At the rSCAN level, rocksalt NaBr shows an electron effective mass m* of 0.33 m₀.

At the revPBE level, CoNiPI (P3m1) (remark: doubtful: it relaxed to a cell whose proportions differ from the given one's by over 8%) shows a calculated energy band gap of 0.0 eV.

At the DD-RSH-CAM with spin-orbit coupling level, CdSnSiS₄ (I4̄) shows a calculated energy band gap of 2.4 eV.

According to r2SCAN+rVV10 fit to orders, mean field, Cr₂CCl₂ (P3̄m1) (transition: Néel) has a T_N^MF (total-energy mapping) of 2690 K.

According to PBE+D3(BJ), SiSe₂ (Ibam) ((100)-plane biaxial strain: +1.5%, cell clamped out of plane) has a lowest zone-center optical phonon frequency (negative if imaginary) of 53.54 cm⁻¹, an average high-frequency dielectric constant of 5.408 and a polarization-averaged long-wavelength refractive index of 2.326.

According to PBEsol, YPd₂Sb (Fm3̄m) has a crystallographic density Dx of 9.30 g/cc and a density of states at the Fermi level of 0.33 per eV per atom.

According to r2SCAN+rVV10, Cd₃B₂O₄F₄ (C2) has a crystallographic density Dx of 5.44 g/cc, a ΔE vs. competing phases of 51 meV atom⁻¹ and an atomization energy per atom of 4.78 eV per atom.

According to vdW-DF-cx, Sc2GaN3 (Immm) has a hole conductivity effective mass (directional harmonic mean) of 0.442 m₀.

According to GFN1-xTB (tight binding), hcp Ru (pressurized to 9 GPa) has a lowest zone-center optical phonon frequency (negative if imaginary) of 171.5 cm⁻¹.

At the r2SCAN+U level, Ac₂MnFeO₆ (P1̄) shows a magnetic moment per atom of 0.7 μB per atom.

At the PBE level, parkerite-type Ni₃Bi₂S₂ shows a crystallographic density Dx of 8.33 g/cc, a ΔE vs. competing phases of -34 meV atom⁻¹, an atomization energy per atom of 3.94 eV per atom and a density of states at the Fermi level of 0.37 per eV per atom. In the lab, Ni3Bi2S2 (parkerite, Pmc21) shows a density of 8.4 g/cm³.

According to the Bethe-Salpeter equation (on r2SCAN's bands), K₂Al₂Sb₂O₇ (P3̄m1) (gap: G0W0) has an Eb^BSE (lowest singlet exciton) of 1.085 eV, an energy of the first bright exciton relative to the lowest singlet exciton of 0.000 meV, a total oscillator strength per unit volume of the lowest-energy bright exciton of 4.75 per nm³, a first bright exciton's oscillator strength in its most strongly absorbed polarisation of 7.1 per nm³ and a singlet–triplet energy gap ΔEST of 759.3 meV.

According to r2SCAN, MoBe₄C₃ (R3̄m) has a crystallographic density Dx of 4.62 g/cc, a ΔE vs. competing phases of 2 meV atom⁻¹ and an atomization energy per atom of 5.71 eV per atom.

According to LDA, TaRuC₂ (P4/mmm) has a calculated energy band gap of 0.0 eV.

According to r2SCAN, Y2NiPt (Fm-3m) has a calculated energy band gap of 0.0 eV.

At the B3LYP level, B1 PbS (biaxial ε∥ = +3.6%, (001) plane) shows a calculated smallest direct gap of 1.615 eV. Measurements on unstrained PbS (rocksalt, Fm-3m) find a smallest direct gap of 0.41 eV (300 K).

According to PBEsol+SOC, GaAlN2 (R3m) (at 1.5 GPa) has a hole conductivity effective mass (directional harmonic mean) of 0.509 m₀.

According to PBEsol, Mg₂Ni₃P (R3̄m) has a phonon-limited in-plane resistivity ρab at 300 K of 25.05 μΩ·cm, a phonon-induced electrical resistivity in the c direction at 300 K of 8.636 μΩ·cm, an electron-phonon coupling constant λ of 0.313 and an electronic MFP λe (T = 300 K) of 7.543 nm.

At the r2SCAN+U+rVV10 level, K₂V₂HCl₅ (Amm2) shows a magnetic moment per atom of 0.0 μB per atom.

At the PBE level, CaCo₂P₂ (I4/mmm) shows a calculated energy band gap of 0.0 eV.

According to r2SCAN, Tl₂HfF₆ (Fm3̄m) has a crystallographic density Dx of 6.97 g/cc, a ΔE vs. competing phases of 62 meV atom⁻¹ and an atomization energy per atom of 4.87 eV per atom.

At the PBE level, body-centered cubic Li (biaxial ε∥ = -0.75%, (111) plane) shows a DOS near EF (about ±0.2 eV) of 0.479 states/eV per atom, a mean Fermi velocity ⟨vF⟩ of 8.380 10⁵ m/s, an intraband plasma frequency ωp (isotropic average) of 6.746 eV, a Drude plasma frequency for light polarized in the basal plane of 6.761 eV, a c-axis Drude plasma frequency of 6.716 eV and a direction-averaged resistivity scaling figure of merit (ρ0λ) of 9.354 10⁻¹⁶ Ω m². Experiment gives unstrained Li (Im-3m) a plasma energy of 6.4 eV (Drude fit to optical data).

According to PBEsol, Nb₂CSi (P6̄m2) (remark: without LO-TO splitting) has a top zone-centre optical mode of 636 cm⁻¹.

According to r2SCAN+rVV10, NbIr₃ (Pm3̄m) has a DOS near EF (about ±0.2 eV) of 0.348 states/eV per atom and a mean Fermi velocity ⟨vF⟩ of 6.439 10⁵ m/s.